Crystal	Space group	Case	Method	Remark	Result	measured
La₂Ir₄Ge₃Sb	P-4m2	-	DFT-r2SCAN	-	Fermi-level density of states g(EF) in the presence of SOC 0.36 per eV per atom	-
RbYScBr6	P-31c	-	r2SCAN+rVV10	-	saturation magnetization 0.036 T	-
CrTi₃Sb₂(PO₄)₆	P1	-	r2SCAN+U shifted to the HSE06 gap	-	calculated absorption onset relative to the band gap 0.01 eV; direct optical absorption onset E_onset at 10 μm⁻¹ 1.60 eV; coefficient of direct absorption for 589 nm light 2.4 per μm; ideal solar cell efficiency for a 0.5 μm thick absorber with direct absorption only 27.6 %	-
KHfS2F	P21/m	V on Hf's site	r2SCAN with HSE06 band edges	-	no. of unpaired e⁻ (charge +1) 0.00; no. of unpaired e⁻ (charge 0) 1; no. of unpaired e⁻ (charge -1) 2; no. of unpaired e⁻ (charge -2) 3	-
LiTl₂VCl₅	Cmc2₁	-	r2SCAN+U+rVV10	-	magnitude of the V spin magnetic moment with spin-orbit coupling 2.50 Bohr magnetons; net spin magnetic moment including spin–orbit interaction 3.00 μB per formula unit	-
Ni₉Rh₂Cu	P4/mmm	-	DFT-r2SCAN	-	mean Bader charge on nickel atoms 0.07 e; mean Bader charge on rhodium atoms -0.31 e; mean Bader charge on copper atoms 0.02 e	-
Ca₂VO₃	Immm	-	r2SCAN+U	-	electric field gradient (EFG) Vzz at calcium nuclei -0.89 ×10²¹ V/m²; Ca-site field-gradient asymmetry parameter 0.92; magnitude of the Ca quadrupole coupling constant 0.877 MHz; highest NQR transition frequency for Ca 0.171 MHz; electric field gradient (EFG) Vzz at vanadium nuclei 2.87 ×10²¹ V/m²; V-site field-gradient asymmetry parameter 0.25	-
LaAg₈Al₄	I4/mmm	(101)-oriented surface, top layer LaAg₂Al₂, then Ag	DFT-r2SCAN	-	work function 3.71 eV	-
InAs/AlSb interface, coherently strained to (001)-oriented GaSb	-	-	HSE06 + SOC	-	conduction band lineup (second layer measured from the first layer) 1.39 eV; valence band lineup (first layer measured from the second layer) -0.195 eV; calculated Eg(first layer) 0.263 eV; calculated Eg(second layer) 1.46 eV	the interface of AlSb with InAs: conduction band offset 1.35 eV (in size); the interface of InAs with AlSb: valence band offset 0.11 eV (AlSb's edge is the higher, 300 K)
pyrochlore Gd₂Sn₂O₇	-	-	DFT-r2SCAN	-	calculated bandgap 3.61 eV	band gap 4.9 eV (experimental value quoted from Pei et al.)
monoclinic ZrO₂	-	Mg-Si pair (Mg(Zr)–Si(Zr))	DFT-r2SCAN	the host may rearrange around Mg_Zr–Si_Zr(0)	(-2/0) defect level above the top of the valence band 0.86 eV	-
SrGeO3	C2/c	at 600 K	DFT-r2SCAN	-	wavenumber below which vibrational modes carry 50% of the heat current 60 1/cm; wavenumber below which vibrational modes carry 90% of the heat current 408 1/cm	-
BaCo(CO₃)₂	P-1	-	r2SCAN+U	-	bulk modulus K 79 GPa	-
delta-SrSiO₃	-	O vacancy (V(O)), crystallographic site 2i, (x, y, z) = (0.43, 0.37, 0.4)	r2SCAN with HSE06 band edges	further charges may be stable	ZPL (h⁺ capture at q = +1) 3.24 eV; relaxation energy E_rel (hole capture, initial charge +1) 3.35 eV	-
Tl3PrPm2Te6	C2/m	-	r2SCAN+rVV10	-	electron effective mass 0.57 m0	-
Cu₈Au₂Ge	C2/m	-	DFT-r2SCAN	-	density of electronic states at εF 0.31 per eV per atom	-
Ca₂AlO₄	I4/mmm	-	DFT-r2SCAN	-	saturation magnetization 0.15 T; spin polarization at the Fermi level -96 %	-
Sr₂PdLiN	P4/mmm	-	HSE12	doubtful	calculated smallest valence-to-conduction band gap at the same k-point 0.957 eV	-
CuZn₂AlTe₄	I-4	-	DFT-HSE06	-	calculated bandgap 2.05 eV	-
Cu₄AuPO₄	P-1	-	r2SCAN+rVV10	-	ρ 7.53 g cm⁻³; energy relative to competing phases 36 meV/atom; cohesive energy of the solid 4.62 eV/atom; density of states at the Fermi level 0.10 per eV per atom	-
OsBr₅Cl	P-1	-	DFT-HSE06	-	calculated bandgap 0.71 eV	-
Hg₃ZnS₃Te	Pm	-	MACE-MPA-0 (machine-learned potential)	without LO-TO splitting	highest phonon wavenumber at q = 0 (without LO–TO splitting) 251 1/cm	-
N2S4O2	P-1	-	r2SCAN+rVV10	-	bulk modulus K 12 GPa	-
Tl₂Na₂TiTe₄	C222	-	DFT-PBEsol	without LO-TO splitting	highest phonon wavenumber at q = 0 (without LO–TO splitting) 286 1/cm	-
Ca₈Pd₃Au₂	Cmmm	-	DFT-r2SCAN	-	volume-normalized absorption cross section of a small nanosphere in water (400–700 nm) 48 μm²/μm³; volume-normalized absorption cross section of a small nanosphere in water (700–1350 nm) 5.2 μm²/μm³	-
SnSi₃O₈	P3₂21	gap: G0W0	the Bethe-Salpeter equation (on r2SCAN's bands)	-	BSE binding energy of the lowest singlet exciton 1.518 eV; energy separation from S1 to the first bright excitonic state 106 meV; offset above S1 of the lowest singlet exciton that is not optically dark 0.000 meV; total oscillator strength density of the lowest-lying bright exciton 0.41 per nm³; oscillator strength of the first bright exciton along its strongest polarization direction 1.2 per nm³; singlet–triplet exchange splitting of the lowest exciton 365.1 meV	-
Rb2ZrBr6	Fm-3m	(111) surface, 18.4 Å film	DFT-HSE06	-	calculated bandgap 3.98 eV	-
Sn₂SiS₄	P2₁/c	-	r2SCAN+rVV10	-	electric field gradient (EFG) Vzz at silicon nuclei -1.51 ×10²¹ V/m²; Si-site field-gradient asymmetry parameter 0.23	-
MgTa₂O₆	Pbcn	Ta self-interstitial (Taᵢ)	DD-RSH-CAM	-	(+2/+3) defect level above the top of the valence band 5.25 eV; (+2/+3) defect level below the bottom of the conduction band 1.88 eV	-
Ti₂CuAl₂	I4mm	-	EAM (force field)	doubtful: it relaxed to a cell whose proportions differ from the given one's by over 8%	bulk modulus K 75 GPa	-
Sr₂La₃CuFe₄O₁₅	R-3m	-	DFT-HSE06	-	calculated energy gap for one spin direction 2.80 eV	-
TmCrO4	I4122	-	r2SCAN+U and HSE06	-	high-frequency relative permittivity 4.13; ionic dielectric constant 10.1; refractive index (RI) 2.03; birefringence 0.223; sub-bandgap reflectance 0.116; electronic polarisability 9.25 Å³ per formula unit	-